Calculated properties

GW (G0W0@r²SCAN) gives Te2O3F2 [P-1] a calculated band gap Eg of 5.34 eV.

r²SCAN+U gives manganic sulfate [P2₁/c] an electron DOS effective mass of 7.1 m_e, a CB effective density of states at 300 K of 4.8e+20 cm⁻³, an energy separation to the next conduction band of the same spin of 0.00 eV, a separation between the spin-up and spin-down conduction band minima of 2.30 eV, a hole effective mass of 4.4 m_e and a hole density-of-states effective mass of 2.6 m_e.

MACE-MPA-0 (machine-learned potential) predicts that intermetallic WFeCo₄Al₂ [R3̄m] has a cell volume per atom of 12.1 Å^3/atom.

r²SCAN predicts that Sc3Pd4Cu [R-3m] has a Re εr at 633 nm wavelength of -1.3 and an imaginary dielectric function ε2(633 nm) of 8.5.

r²SCAN+rVV10 predicts that ZrYAsS₅ [P1̄] has a cell volume per atom of 20.4 Å^3/atom.

WC predicts that wadsleyite (magnesium orthosilicate) (remark: doubtful: it includes the strain energy of another functional's geometry) has a ΔHf of -2.85 eV atom⁻¹. Experimentally, it has a formation enthalpy of -2147 kJ/mol, or -3.179 eV/atom (powder, 298 K, drop-solution calorimetry).

r²SCAN+U+rVV10 predicts that K₂Co(CO₃)₂·4H₂O [P2₁/c] has a vibrational Helmholtz energy A_vib at 50 K of 166 meV/atom, a vibrational Helmholtz energy A_vib at 100 K of 164 meV/atom, a vibrational Helmholtz energy A_vib at 200 K of 157 meV/atom, a vibrational Helmholtz energy A_vib at 298 K of 144 meV/atom, a vibrational Helmholtz energy A_vib at 600 K of 78 meV/atom and a vibrational Helmholtz energy A_vib at 1000 K of -50 meV/atom.

r²SCAN gives La2Pd4AgSb3 [P-4m2] a small-sphere absorption in water over the 400–700 nm range of 18 μm²/μm³ and a small-sphere absorption in water over the 700–1350 nm range of 7.9 μm²/μm³.

r²SCAN predicts that RhGeS [P2₁] has a C11 of 268 GPa, a C12 of 74.9 GPa, a C13 of 79.4 GPa, a C22 of 303 GPa, a C23 of 68.9 GPa and a C33 of 273 GPa.

r²SCAN gives intermetallic ZrPdCuAl [P6̄m2] an average interband ε₂ between 800 and 2500 nm of 28.

LDA gives NaAlS2 [P-3m1] a harmonic average of the effective mass of holes over crystal directions of 0.748 m_e, a Voigt–Reuss–Hill shear modulus of 42.73 GPa, an isotropic Young's modulus in the Voigt–Reuss–Hill (VRH) scheme of 106.0 GPa, a C11 of 149.9 GPa and a C12 of 46.74 GPa.

GGA-PBEsol predicts that Zr6AgIn [Pm-3] has a Poisson's ratio from the Hill-averaged bulk and shear moduli of 0.284, an aggregate compressional wave velocity VP of 4.920 km s⁻¹, a transverse sound velocity vt of the polycrystalline aggregate of 2.702 km s⁻¹ and a Debye temperature from elastic wave velocities of 325.0 K.

r²SCAN gives intermetallic Mg₃Rh₂Cu [P4/mmm] (remark: metallic, and in good metals electrons carry most of the heat) an electronic heat conductivity λe at 300 K by the Wiedemann–Franz–Lorenz law of 100 W m-1 K-1, a K/μ of 1.92, a longitudinal wave speed cL of 5.35 km s⁻¹, a transverse speed of sound of 2.97 km s⁻¹, a Debye-averaged speed of sound of 3.30 km s⁻¹, a characteristic Debye temperature Θ of 400 K and a glass limit of κ_lat of 1.0 W m-1 K-1.

r²SCAN+U+rVV10 predicts that cesium copper nickel chloride (CsCuNiCl₆) [C2] has a magnetization of 0.092 T.

HSE06 + spin-orbit coupling gives n-type conduction in Bi₂Ba₃Te₂S₄ [R3̄m] a Seebeck coefficient S at T = 300 K and doping concentration 1e+18 cm⁻³ of -298 μV/K, a Seebeck coefficient S at T = 300 K and doping concentration 1e+19 cm⁻³ of -110 μV/K and a Seebeck coefficient S at T = 300 K and doping concentration 1e+20 cm⁻³ of -25 μV/K.

r²SCAN with HSE06 band edges predicts that antisite Y on the Ge sublattice in CuY₃GeSe₇ [P6₃] (remark: further charges may be stable) has a (1-/0) CTL above the VBM of 0.29 eV and a (1-/0) CTL below the CBM of 1.77 eV.

r²SCAN predicts that the HfO₂–Re₃Lu interface (remark: a learned potential made the glass) has a vacuum work function of the separated metal slab of 3.06 eV and an unrelaxed work of adhesion of 3.28 J/m2.

r²SCAN+rVV10 gives MnO₂F₄ [P1̄] a cell volume per atom of 12.6 Å^3/atom.

r²SCAN+rVV10 predicts that InAlSe3 [Cmc21] (at 300 K) has a median velocity of phonons carrying heat along the worst-conducting direction of 1.5 km s⁻¹ and a median lifetime of the phonons responsible for heat conduction along the hardest heat-flow direction of 70 ps.

r²SCAN + spin-orbit coupling gives valence-band holes in SrTeO₃·H₂O [P2₁/c] (remark: The holes are so heavy that they may hop rather than move in bands, which the calculation assumes) a Seebeck coefficient S at T = 300 K and doping concentration 1e+18 cm⁻³ of 701 μV/K, a Seebeck coefficient S at T = 300 K and doping concentration 1e+19 cm⁻³ of 503 μV/K, a Seebeck coefficient S at T = 300 K and doping concentration 1e+20 cm⁻³ of 306 μV/K and a Seebeck coefficient S at T = 300 K and doping concentration 1e+21 cm⁻³ of 118 μV/K.

r²SCAN+rVV10 predicts that barium lanthanum sulfide (BaLa₅S₆) [C2/m] has a distance between the nearest lanthanum and sulfur atoms of 2.89 Å and a distance between the nearest barium and sulfur atoms of 3.05 Å.

r²SCAN predicts that MgNiCu2 [I4/mmm] has a small-sphere absorption in water over the 400–700 nm range of 21 μm²/μm³ and a small-sphere absorption in water over the 700–1350 nm range of 5.0 μm²/μm³.

r²SCAN+rVV10 predicts that RbBaAsSe4 [Pnma] has a net spin moment of 0.00 Bohr magnetons per atom.

r²SCAN predicts that indium rhodium fluoride (InRhF₆) [R3̄] has a K/μ of 1.43, a longitudinal wave speed cL of 3.84 km s⁻¹, a transverse speed of sound of 2.31 km s⁻¹, a Debye-averaged speed of sound of 2.56 km s⁻¹, a characteristic Debye temperature Θ of 323 K and a glass limit of κ_lat of 0.85 W m-1 K-1.

DD-RSH-CAM gives Mg on Ga's site in MgGa4O7 [C2/c] (site 8f at 0.12 0.44 0.71) (remark: further charges may be stable) a (0/1+) CTL below the CBM of 4.54 eV, a (1-/0) CTL above the VBM of 2.89 eV and a (1-/0) CTL below the CBM of 3.60 eV.

r²SCAN+U predicts that LaCo3O6 [C2/m] (remark: without LO-TO splitting) has a highest Γ-point phonon frequency of 657 cm^-1.

r²SCAN+U predicts that Fe₃Ca₃SbSi₂O₁₄ [P321] has a convex hull distance ΔE_hull of 42 meV/atom, a theoretical density of 3.94 g/cm3 and a formation enthalpy with spin-orbit coupling of -2.572 eV atom⁻¹.

r²SCAN+rVV10 predicts that Sr₂TeCl₂ [P3̄m1] has a mh* (ab plane) of 0.99 m_e and an effective mass of holes in the c direction of 45 m_e.

PBEsol0 predicts that Pb₃Si₃N₈ [P6̄] (+1.6% biaxial (0001) strain at constant perpendicular cell length) has a calculated band gap Eg of 1.75 eV.

r²SCAN predicts that zirconium tantalum silicide (Zr₂Ta₃Si₄) [P2₁/c] has a 4d-projected electron count per Zr site in the occupied bands of 3.2, an EF-referenced center of mass of the occupied Zr 4d partial DOS of -2.81 eV, a 5d-projected electron count per Ta site in the occupied bands of 4.3, an EF-referenced center of mass of the occupied Ta 5d partial DOS of -3.05 eV, a 3p-projected electron count per Si site in the occupied bands of 2.9 and an EF-referenced center of mass of the occupied Si 3p partial DOS of -4.12 eV.

HSE06 predicts that cesium bromide [P6₃/mmc] (initialized in the wurtzite phase) has a calculated Eg (direct) of 5.060 eV. Experimentally, CsBr (Pm-3m) has a band gap of 7.18 eV.

r²SCAN with HSE06 band edges gives N on the O site in CaSnB₂O₆ [R3̄] (growth conditions giving the lowest defect formation energy) a defect formation energy at mid-gap of 2.94 eV.